{"compound": "B2 RuSc", "method": "AM05", "calculated band gap [eV]": 0.00}
{"compound": "La₂O₉Sc₂Y₂", "space_group": "C2/m", "method": "PBE", "calculated band gap [eV]": 3.21}
{"compound": "Ge3Si", "space_group": "P3m1", "system": "-3% biaxial strain in the (0001) plane", "method": "rSCAN", "calculated band gap [eV]": 0.21}
{"compound": "PdScSi", "space_group": "Pnma", "method": "r2SCAN", "calculated band gap [eV]": 0.00, "expt.": "band gap 0 eV (a metal, no gap)"}